{"formula": "LaBi3O4Cl4", "sg": "Amm2", "xc": "DFT-HSE06", "clamped-ion dielectric permittivity ε(∞)": 4.74, "wavenumber of the lowest optical phonon at the Γ point [cm-1]": 53, "max. Gamma-point phonon frequency (incl. LO/TO splitting) [cm-1]": 555}
{"formula": "Cs2Se3S2", "sg": "Cm", "xc": "r2SCAN+rVV10", "total magnetic moment per atom [μB/atom]": 0.0}
{"formula": "CsCl-type MgPd", "sg": "Pm-3m", "case": "+2% biaxial strain in the (001) plane", "xc": "PET-OMAD-S (machine-learned potential)", "mean atomic volume [Å^3/atom]": 16, "measured": "unstrained MgPd (Pm-3m): volume 15.78 Å³/atom (diffraction)"}
{"formula": "CrI3", "case": "nanosheet", "xc": "DFT (LDA)", "largest on-site spin moment [Bohr magnetons]": 2.820}